Calculated properties

Formula	Space group	System	observed	Method	Remark	Result
(11$\bar{1}$)-oriented Mg$_{3}$CuZn$_{2}$As$_{4}$ surface	Pm, no. 6	-	-	r²SCAN	-	surface energy 0.52 J/m2
HfZr$_{3}$Se$_{8}$	P$\bar{3}$m1, no. 164	two-dimensional crystal, 3 layers	-	PBE+D3(BJ)	doubtful	cleavage energy 0.53 J/m2
A15 V$_{3}$Pt	Pm$\bar{3}$n, no. 223	-	volume 13.89 Å³/atom (diffraction)	MACE-MPA-0 (machine-learned potential)	-	volume 13.9 Å³/atom
Zr$_{3}$Os	I$\bar{4}$2m, no. 121	-	-	r²SCAN	-	net moment 0.00 μB/atom
BiI3	P-31m	-	BiI3 (R-3): smallest direct gap 1.96 eV (single crystal, spectroscopic ellipsometry)	HSE06@PBE	-	calculated smallest direct gap 2.786 eV
Lu10Mn12CuC18	I-43m	j: 0.9, double counting: fixed, kelvin: 600	-	PBEsol+DMFT at 600 K with J = 0.9 eV and a fixed double counting	-	magnetic ions' share of the states at the poorer edge of the gap by DMFT, taken as 0 if there is no gap or a wide band sets it 0.0 %
goethite (iron oxyhydroxide)	-	-	density 4.28 g/cm³ (goethite, natural mineral, given as specific gravity)	r²SCAN	-	density 4.26 g/cm³; energy above competing phases 2 meV/atom; cohesive energy 4.62 eV/atom
BaCaSc$_{2}$O$_{5}$	P4/mmm, no. 123	-	-	PBE	-	volume 14.4 Å³/atom
elpasolite Rb$_{2}$KCrF$_{6}$	-	-	-	r²SCAN	-	density 3.66 g/cm³; energy above competing phases -21 meV/atom; cohesive energy 4.26 eV/atom
LuCuTe$_{2}$	P3m1, no. 156	-	-	HSE06	-	calculated least direct gap 2.18 eV
Cs3LiF4	C2/m	-	-	r²SCAN	-	volume 22.2 Å³/atom
SrYS$_{2}$	Fd$\bar{3}$m, no. 227	-	-	r²SCAN	-	net moment 0.00 μB/atom
Lu$_{4}$Rh$_{7}$As$_{6}$	Im$\bar{3}$m, no. 229	-	-	r²SCAN	-	volume 16.6 Å³/atom
BN	P-6m2	-	BN (hexagonal, P63/mmc): formation enthalpy -60.7 kcal/mol (298 K, combustion calorimetry)	optB86b-vdW	-	energy of formation -1.35 eV/atom
YMgCo$_{3}$Si	R3, no. 146	-	-	r²SCAN	-	energy of formation -0.25 eV/atom
Ga$_{4}$Al$_{3}$As$_{7}$	R3m, no. 160	R3m order with 29% unlike pairs	-	PBEsol	-	volume 22.8 Å³/atom
KTl	P-62m	-	KTl (Cmce): formation enthalpy -13.5 kcal/mol, or -0.293 eV/atom (298 K)	r²SCAN	-	energy of formation -0.14 eV/atom
Na3Fe4O8	P-4	-	-	r2SCAN+U	-	largest atomic moment 3.71 μB; magnetisation 0.06 T; lead of parallel spins over the best other order -223 meV per magnetic atom
ZnBeGe2N4	Pmm2	-	-	r2SCANh	-	volume 10.1 Å³/atom
AuAg$_{2}$In	P3m1, no. 156	-	-	PBE	-	density of states within about 0.2 eV of the Fermi level 0.207 states/eV per atom
AgBiTi$_{2}$O$_{6}$	R3, no. 146	-	-	HSE06	-	calculated least direct gap 3.80 eV; calculated band gap with spin-orbit coupling 3.38 eV
Nb$_{6}$CdSb	Pm$\bar{3}$, no. 200	-	-	r²SCAN	-	energy of formation -0.08 eV/atom
FeReF$_{7}$	Cm, no. 8	-	-	r2SCAN+U	-	net moment 0.22 μB/atom
D03 Fe3Co	Fm-3m	-	-	PBE	-	volume 11.5 Å³/atom